Computed values

When Nb2SiB (space group R-3m) is calculated with DFT-PBE, the density is 6.39 g/cm3, the ΔE vs. competing phases is 306 meV per atom, the E_coh is 6.62 eV per atom and the DOS at the Fermi level is 0.41 per eV per atom.

When TiTaGeC (space group P63mc) (no spin) is calculated with DFT-r2SCAN, the density is 9.53 g/cm3, the E_coh is 6.76 eV per atom and the DOS at the Fermi level is 0.47 per eV per atom.

When BaAlSiH (space group P3m1) is calculated with DFT-PBEsol, the unit-cell parameter a is 4.299 Å, the c is 5.073 Å, the density is 3.955 g/cm3, the mean nearest-neighbour distance is 2.140 Å and the mean interatomic distance between silicon and its 3 nearest neighbouring atoms is 2.512 Å. As measured, it has a = 4.309 Å (powder).

When a neutral vacant O site (VO) (site 2 of 4) in HfSn2GeO8 (space group Imm2) (36-atom supercell) is calculated with DFT-r2SCAN, the average nearest-neighbor outward relaxation at the defect site is -0.053 Å and the largest host-atom relaxation distance is 0.363 Å.

When Hg3In2Se6 (space group R3) is calculated with r2SCAN+rVV10, the density is 6.83 g/cm3, the ΔE vs. competing phases is 22 meV per atom and the E_coh is 2.59 eV per atom.

When KO3Br (space group R3m) (at 3 GPa) is calculated with DFT-PBEsol, the min. optical phonon freq. at Γ (imag. as negative) is 113.6 cm-1.

When half-Heusler TiNiGe (space group F-43m) (at 12 gigapascals) is calculated with AM05, the me* is 0.86 m₀.

When MgCuO2 (space group P3m1) is calculated with DFT (LDA), the electronic DOS in a window of about ±0.2 eV centered on the Fermi energy is 0.675 states/eV per atom and the largest single-site spin moment (m_max) is 0.001 μ_B.

When Sn5O2(PO4)2 (space group C2) is calculated with an independent-particle absorption spectrum (r2SCAN, shifted to HSE06's gap), the birefringence at 589 nm is 0.146, the 589 nm refractive index is 2.17 and the computed energy of the absorption threshold above the fundamental gap is 0.76 eV.

When Cs2TaNbO6 (space group P4/mmm) is calculated with DFT-r2SCAN, the me* is 0.45 m₀.

When Li4H3F (space group P3m1) is calculated with DFT-r2SCAN, the formation energy is -1.1 eV per atom.

When Hf2Ti5Al13 (space group Pmmm) (pH: 7) is calculated with a Pourbaix diagram (r2SCAN, with tabulated energies of ions and oxides), the ΔG_pbx (pH 7, 1.23 V) is 8.33 eV per atom, the dissolved plus gaseous atom fraction on an O- and H-free basis (pH = 7, E = 1.23 V) is 0.0 % and the V(O-containing solid products)/V(parent) at pH 7, E = 1.23 V is 2.6.